Calculated properties

We ran r2SCAN on KY(NH2)4 in C2/c, monoclinic (remark: has imaginary modes) and found that its minimum phonon frequency (negative if imaginary) is -98 1/cm and its highest lattice vibrational frequency is 3505 1/cm.

We ran r2SCAN on ZnBe2Te3 in Imm2 and found that its bulk modulus B is 56 GPa.

When Cu5Zn4In in P4/mmm, tetragonal (uniaxial strain ε = -1.6% along [110]) is calculated with HSE06, the density of states N(E) averaged over approximately EF ± 0.2 eV is 0.192 states/eV per atom, the energy relative to the unstrained structure is 1.533 meV atom⁻¹ and the tension-positive uniaxial stress is -2.103 GPa.

We ran r²SCAN+rVV10 on Hg2InBi5 in Cm, monoclinic and found that its resistivity × MFP, worst axis is 27.4 ×10⁻¹⁶ Ω m².

When Sc6Zn7 in R-3m, rhombohedral is calculated with PBEsol (remark: without LO-TO splitting), the highest Γ-point phonon frequency is 241 1/cm.

When IrTe7Br7 in P-1, triclinic is calculated with r²SCAN+rVV10, the Te–Br nearest-neighbor distance is 2.54 Å, the Ir–Te nearest-neighbor distance is 2.64 Å and the Te–Te nearest-neighbor distance is 2.80 Å.

When GaSiAs in Cmc21, orthorhombic is calculated with HSE06, the calculated Eg^dir is 1.43 eV and the calculated band-gap energy (incl. SOC) is 1.27 eV.

When Ca2HfRh4As3 in P-4m2, tetragonal is calculated with r2SCAN, the absorption cross section per unit volume of a small sphere in water from 400 to 700 nm is 14 μm²/μm³ and the absorption cross section per unit volume of a small sphere in water from 700 to 1350 nm is 7.1 μm²/μm³.

We ran HSE06 on zvyagintsevite (Pd3Pb) and found that its ΔEf is -0.45 eV/atom. Experiment gives it a formation enthalpy of -118.4 kJ/mol (high-temperature direct synthesis calorimetry).

We ran HSE06 on PaSnBr6 in C2/m and found that its calculated band gap energy Eg of the free-standing monolayer is 3.12 eV.

When amorphous Ga17In6Te77 is calculated with r²SCAN with HSE06's shift (remark: a learned potential made the glass), the optical constant n at 1550 nm is 4.242.

We ran r2SCAN on Co6AgP4 in P-6m2, hexagonal (remark: metallic, and in good metals electrons carry most of the heat) and found that its B/G is 2.13, its speed of longitudinal sound waves is 6.73 km s⁻¹, its sound velocity vT (shear mode) is 3.61 km s⁻¹, its average sound speed v_avg is 4.03 km s⁻¹, its Debye temp. is 537 K and its minimum phonon thermal conductivity is 1.5 W/m·K.

We ran r²SCAN+rVV10 on Cs5SiP3 in Pnma and found that its energy spacing of the two uppermost valence bands is 0.00 eV.

We ran r2SCAN on Sr3RhSn3 in C2/m, monoclinic and found that its EFG tensor eigenvalue Vzz for Rh is 5.14 ×10²¹ V/m² and its Rh quadrupolar asymmetry parameter ηQ is 0.44.

We ran r²SCAN+U on Sr3CoTi2O9 in P-3m1 and found that its bulk modulus B is 185 GPa.

We ran r2SCAN on La2Pt8Ge in Amm2 and found that its unscreened Drude plasma frequency ħω_p is 3.83 eV, its minimum Drude plasma frequency over polarization directions is 3.12 eV, its lowest volume plasmon energy Ep is 12.45 eV, its localized surface plasmon resonance quality factor −ε1/ε2 at 633 nm is 0.26, its solar absorptivity of the opaque material is 39 % and its visible transmittance T_vis at a film thickness of 10 nm is 22 %.

We ran r2SCAN on Sr2VO3(PO4) in Cm, monoclinic (remark: signs depend on the cell's orientation) and found that its 33 component of the linear electro-optic tensor r is -0.21 pm/V, its 42 component of the linear electro-optic tensor r is 0.19 pm/V, its 21 component of the linear electro-optic tensor r is 0.12 pm/V and its 23 component of the linear electro-optic tensor r is -0.03 pm/V.

When Ba7IrAu3 in Cm, monoclinic is calculated with r2SCAN (remark: metallic, and in good metals electrons carry most of the heat), the B/G is 2.74, the speed of longitudinal sound waves is 2.17 km s⁻¹, the sound velocity vT (shear mode) is 1.07 km s⁻¹, the average sound speed v_avg is 1.20 km s⁻¹, the Debye temp. is 105 K and the minimum phonon thermal conductivity is 0.20 W/m·K.

We ran r2SCAN on In on Ga's site next to Li on Ga's site in wurtzite GaN in P63mc and found that its E(+1/0) - E_VBM is -0.15 eV, its E(0/-1) - E_VBM is 0.27 eV and its E(-1/-2) - E_VBM is 0.76 eV.

We ran r2SCAN on MgAlGaSe4 in P222, orthorhombic ((3+3) SL) and found that its conduction-band effective mass is 0.23 m_0.

When MnFeCu2Te4 in P-42m, tetragonal is calculated with PBEsol, the volume per atom is 23.4 Å3/atom.

We ran r²SCAN with HSE06 band edges on Li on Sr's site in Ba3Sr4O7 in Immm (site 4i at 0 0 0.29, in the growth that favours it most) (remark: further charges may be stable) and found that its energy of defect formation with the Fermi level at the gap centre is 0.10 eV.

We ran r2SCAN on LiAl2NbO6 in R3, rhombohedral and found that its conduction-band effective mass is 2.50 m_0.

We ran HSE06 on Ho vacancy in PrHo3S6 in P21/m (site 2e at 0.44 0.25 0.33) (remark: 4f levels left out) and found that its E(-1/-3) - E_VBM is 1.10 eV and its E_CBM - E(-1/-3) is 0.69 eV.

When ScAu in Pm-3m, cubic is calculated with r2SCAN, the ΔEf is -0.86 eV/atom. In experiments on it, the formation enthalpy is -152 kJ/mol.

We ran r2SCAN on the Se–Cl complex (Se_S–Cl_S) in 2H-molybdenum(IV) sulfide (remark: Cl_S–Se_S(0) has its parts in two layers) and found that its E_bind for (Cl_S–Se_S)^0 from Cl_S^0 + Se_S^0 (positive if bound) is -0.02 eV.

When Sr2Mn2SnO8 in C2/m, monoclinic is calculated with r²SCAN+U, the splitting between the top valence band and the next same-spin band is 0.09 eV.

We ran r²SCAN+U and HSE06 on CaLaCrTaO6 in Pc, monoclinic and found that its elastic tensor component C11 is 256 GPa, its elastic tensor component C12 is 123 GPa, its elastic tensor component C13 is 99.0 GPa, its elastic tensor component C22 is 258 GPa, its elastic tensor component C23 is 86.4 GPa and its elastic tensor component C33 is 127 GPa.

When ZnCoP2O7 in P21/c (at 600 K) is calculated with r²SCAN+U, the κL along a in a single 100 nm grain is 1.9 W/m·K, the b-axis κph within one 100 nm crystallite is 1.7 W/m·K and the c-axis lattice thermal conductivity of a single 100 nm grain is 1.8 W/m·K.

We ran r2SCAN on Ti2RhCu in I4/mmm and found that its EFG tensor eigenvalue Vzz for Cu is -2.49 ×10²¹ V/m², its Cu quadrupolar asymmetry parameter ηQ is 0.00, its absolute value of the nuclear quadrupole coupling constant of copper is 13.2 MHz and its max. NQR freq. (Cu) is 6.62 MHz.

We ran rev-vdW-DF2 on ordered GaSe0.5S0.5 in R3m, rhombohedral (ε_biax = +1% in the (0001) plane) and found that its volume per atom is 23.6 Å3/atom.

We ran r2SCAN on CsLi6IrO6 in R-3m and found that its conduction-band effective mass is 13.00 m_0.